First-principles data

crystal & symmetry & case & method & remark & result & measured \\
\hline
BaAlGaSe4 & #40 & +1.5% [001] uniaxial strain & r²SCAN & - & static dielectric constant 8.7 & - \\
V7Ni & #229 & - & r²SCAN & - & density 6.71 g/cm³ & - \\
LaPdSn & Pnma & - & PBEsol & - & shear modulus 28 GPa; Young's modulus 76 GPa & - \\
Sr6HfO8 & #225 & temperature: 300 & Boltzmann equation in the hybrid HSE06 & - & mean lattice thermal conductivity at 300 K by the Boltzmann equation in HSE06 4.51 W/(m K); lattice thermal conductivity in its worst direction at 300 K by the Boltzmann equation in HSE06 4.51 W/(m K); ratio of the best direction's lattice thermal conductivity to the worst's at 300 K by the Boltzmann equation in HSE06 1.00; mean width of the phonons, as a share of their frequency, at 300 K by the Boltzmann equation in HSE06 2.79 %; share of the lattice thermal conductivity that is tunnelling between modes at 300 K by the Boltzmann equation in HSE06 7.36 % & - \\
Ta2Os5Ga2(100) & #63 & - & r²SCAN & - & surface energy 2.52 J/m2 & - \\
Y3Au2Ga & #123 & uniaxial ε_[100] = +1.5%, ε⊥ = 0 & HSE06 & - & lowest optical phonon at the zone centre (negative if imaginary) 45.57 cm⁻¹ & - \\
barium borophosphate & #152 & neutral missing boron atom, B-rich & r²SCAN & - & unrelaxed formation energy 11.80 eV; change of net moment 1 μB & - \\
Na3AgHf2Se6 & C2/m & - & r²SCAN & - & volume 23.4 Å³/atom & - \\
emplectite (BiCuS2) & - & nitrogen substitutional on sulfur, 4c site (0.38, 0.25, 0.68), most favorable growth conditions for this defect & r2SCAN+rVV10 with HSE06 band edges & further charges may be stable & formation energy with Fermi level at valence band top (charge +1) 3.26 eV; formation energy with Fermi level at valence band top (charge -1) 3.14 eV & - \\
C & I4/mmm & - & LDA & - & volume 6.6 Å³/atom & C (Fd-3m): volume = 5.67 Å³/atom (303 K, diffraction) \\
TlPuSe2 & #166 & - & r2SCAN+rVV10 & - & electron mass (in the ab plane) 7.9 m_e & - \\
Li3SrCrN3 & #148 & - & r²SCAN & - & electron mass (in the ab plane) 4.8 m_e; electron mass (along c) 9.5 m_e & - \\
PtGeS & #29 & - & r²SCAN & - & electron Frohlich coupling 0.159; electron polaron binding 4.8 meV; electron polaron mass 0.25 m_e; hole Frohlich coupling 0.219; hole polaron binding 6.6 meV; hole polaron mass 0.43 m_e & - \\
MgNiRh14 & #123 & - & r2SCAN+SOC & - & spin magnetisation 0.15 T & - \\
beta-molybdenum digermanide & - & -3.6% [100] uniaxial strain & HSE06 & - & volume 14.5 Å³/atom & unstrained MoGe2 (Pnma): volume = 15.65 Å³/atom (diffraction) \\
Rb2S3 & Cmc21 & - & r2SCAN+rVV10 shifted to the HSE06 gap & - & calculated onset above band gap 0.21 eV; onset of direct absorption at 10 per μm 3.55 eV; direct absorption at 589 nm 0.00 per μm; efficiency of an ideal solar cell 0.5 μm thick by direct absorption 10.1 % & - \\
Zn2In2S5 & #186 & - & r2SCAN+rVV10 & - & nearest neighbours (Zn–S) 2.23 Å; nearest neighbours (In–S) 2.45 Å & - \\
DyCu2In & Fm-3m & - & r²SCAN & - & reflectance (450 nm) 42 %; reflectance (550 nm) 52 %; reflectance (633 nm) 47 %; reflectance (650 nm) 47 % & - \\
Sr3In4Bi4 & #71 & - & r2SCAN+rVV10 & - & unscreened plasma energy of free electrons 3.19 eV; least unscreened plasma energy over polarisations 2.46 eV; lowest plasmon 11.40 eV; sunlight absorbed by an opaque piece 44 %; daylight through a 10 nm film 21 %; width of hyperbolic range 0.00 eV & - \\
YZn3N3 & #194 & chromium substitutional on zinc & HSE06 & - & transition level above valence band (+2/+1) 0.64 eV; transition level below conduction band (+2/+1) 1.21 eV; transition level above valence band (+1/0) 1.08 eV; transition level below conduction band (+1/0) 0.76 eV & - \\
Y4Ge5Si2 & P2/m & - & r²SCAN & - & width of hyperbolic range 0.00 eV; mean interband ε2 from 800 to 2500 nm 48 & - \\
TiCrMn & Amm2 & - & r²SCAN & - & nearest neighbours (Cr–Mn) 2.38 Å; nearest neighbours (Mn–Mn) 2.38 Å; nearest neighbours (Ti–Cr) 2.79 Å; nearest neighbours (Ti–Mn) 2.82 Å & - \\
Tl3VSe2S2 & Fmm2 & (011) surface & r2SCAN+rVV10 & - & surface energy 0.33 J/m2 & - \\
Sr2Ge2S5 & #14 & - & r²SCAN & - & calculated band gap 2.48 eV & - \\
InAlS2 & #140 & - & HSE06 & - & shear modulus (Hill average) 26.53 GPa; Young's modulus (Hill average) 64.55 GPa; elastic constant C11 67.96 GPa; elastic constant C12 21.67 GPa; elastic constant C13 10.54 GPa; elastic constant C33 128.0 GPa & - \\
Cm2ZrO5 & C2/c & - & r²SCAN & - & largest altermagnetic splitting 0.14 eV; mean altermagnetic splitting 0.024 eV; lead of the best altermagnetic order over the best other 0.3 meV per magnetic atom & - \\
KNiIrCl6 & #149 & - & r2SCAN+U+rVV10 & - & Curie Weiss temperature 0.32 K & - \\
CdAlSbTe & #160 & - & r2SCAN and r2SCAN+rVV10 & signs depend on the cell's orientation & Pockels coefficient (r33) -3.73 pm/V; Pockels coefficient (r22) 2.52 pm/V; Pockels coefficient (r51) 2.16 pm/V; Pockels coefficient (r13) 1.92 pm/V & - \\
AgRhGeS4 & #74 & - & r²SCAN & - & mean phonon frequency (Ag) 93 cm-1; mean phonon frequency (Rh) 203 cm-1; mean phonon frequency (Ge) 173 cm-1; mean phonon frequency (S) 288 cm-1 & - \\
SnZr3STe7 & P3m1 & -3.6% biaxial strain in the (0001) plane & rVV10 & - & density of states within about 0.4 eV of the Fermi level 0.472 states/eV per atom; energy relative to the unstrained cell 20.17 meV/atom; mean in-plane stress, positive in tension -2.786 GPa & - \\
Mg7Si4O14(OH)2 & #5 & - & vdW-DF-cx & - & isotropic shear modulus 88.8 GPa; isotropic Young's modulus 219 GPa; isotropic Poisson's ratio 0.233 & - \\
FeCo2B & #62 & +2.4% (010) biaxial strain & PBEsol & - & density of states within about 0.4 eV of the Fermi level 0.932 states/eV per atom; spin polarisation near the Fermi level -49.31 %; largest spin moment on one atom 2.378 μB; energy relative to the unstrained cell 9.007 meV/atom; mean in-plane stress, positive in tension 6.628 GPa & - \\